Calculated properties

Cr<sub>3</sub>B<sub>4</sub> (Immm, no. 71) by DFT-r2SCAN => density 6.023 g/cc, nearest-neighbor distance averaged over all atoms 1.916 angstrom, lattice constant a 2.897 angstrom, lattice parameter b 2.925 angstrom, unit cell dimension c 12.97 angstrom, mean first-shell distance ⟨R⟩ for the Cr site 2.202 angstrom [expt.: density 5.76 g/cm³ (orthorhombic), a = 2.949, b = 2.992 Å (powder, X-ray diffraction, on the paper's own axes)]